DFT results

Formula  Symmetry  System  Method  Remark  Result  experiment
LaAs5  P21/m  neutral As vacancy (3-fold site), 36-atom cell  r²SCAN  doubtful: a label or description may not fit the structure that was computed  average outward relaxation of the first-neighbor shell around the defect -0.688 Å  -
ZnLi$_{2}$GeO$_{4}$  Pc  -  HSE  -  computed energy gap 5.09 eV  -
Pd$_{2}$Rh$_{3}$Nb$_{3}$  Immm  -  r²SCAN  -  Im ε$_{inter}$ at ħω = 0.5 eV 89; Im ε$_{inter}$ at ħω = 0.75 eV 62; Im ε$_{inter}$ at ħω = 1 eV 42; Im ε$_{inter}$ at ħω = 1.25 eV 37; Im ε$_{inter}$ at ħω = 1.5 eV 34; Im ε$_{inter}$ at ħω = 2 eV 38  -
InAs2Te  P4/mmm  (310) surface  r2SCAN+rVV10  perhaps lowered by a distortion  E$_{surf}$ 0.18 J m⁻²  -
SnGaV$_{4}$  P4/mmm  -  r²SCAN  -  elastic shear modulus 89.0 GPa; E 214 GPa; ν 0.20; crystallographic density D$_{x}$ 7.13 g/cm3; bulk modulus under hydrostatic loading 118 GPa; A^U 0.25  -
ScKGeCl$_{6}$  P$\bar{3}$1c  -  r2SCAN+rVV10  -  E_above_hull 28 meV atom⁻¹; crystal binding energy relative to isolated atoms 3.84 eV/atom; crystallographic density D$_{x}$ 2.41 g/cm3  -
Zn$_{3}$Pt$_{12}$Nb  P4/mmm  -  r²SCAN  -  lightness in the CIE L*a*b* color space 85; a* (CIELAB colour) -1; b* coordinate in CIELAB colour space 4; chroma C* 4  -
AlInZnTeSe$_{3}$  P1  -  HSE  -  computed energy gap 2.15 eV  -
Sc5Nb  Cmmm  -  r²SCAN  -  magnetization M 0.08 μ_B/atom  -
WSeS  P$\bar{3}$m1  -  r2SCAN+rVV10  -  computed energy gap 0.98 eV  WSeS (P3m1): optical gap 1.89 eV (film, 1 layer, 4 K, reflectance contrast and photoluminescence)
MnTe$_{2}$  Pnnm  (100) face, Te-terminated, with Mn beneath  r²SCAN  -  vacuum work function 5.27 eV  -
V12Rh3Si  Pmmm  -  r²SCAN  -  unscreened plasma frequency 2.43 eV; Fermi-surface rms average of v$_{F}$ 2.04 ×10⁵ m/s; product of electrical resistivity ρ and carrier mean free path λ 18.6 ×10⁻¹⁶ Ω m²; minimum plasma energy ħω_p 1.58 eV; maximum plasma energy ħω_p 2.78 eV; ρλ product along the best axis 14.5 ×10⁻¹⁶ Ω m²  -
Y3VO6  R-3  -  r2SCAN+U  -  Curie-Weiss temperature θ$_{CW}$ 1.4 K  -
Mg3La3Sc3Cd2In  Imm2  -  GGA-PBEsol  -  N(E) within ~0.4 eV of E$_{F}$ 1.000 states/eV per atom; highest Γ-point phonon frequency of the simulation cell 221.2 cm⁻¹; energy of mixing ΔE$_{mix}$ (reference states: MgLaScIn and MgLaScCd, both in space group F$\bar{4}$3m) -0.164 meV atom⁻¹  -
W4SeTe7  P3m1  -  rev-vdW-DF2  -  harmonic mean of the directional hole effective masses 1.343 m_0  -
NpCaK$_{2}$F$_{8}$  I$\bar{4}$m2  -  r²SCAN  -  DOS effective mass m$_{d}$* of the conduction band 29 m_0; effective conduction band density of states (300 K) 4e+21 cm⁻³; ΔE to next CB (same spin) 0.00 eV; energy of the opposite-spin conduction band minimum above the CBM 1.00 eV; hole DOS effective mass 34 m_0; effective valence band density of states (300 K) 4.9e+21 cm⁻³  -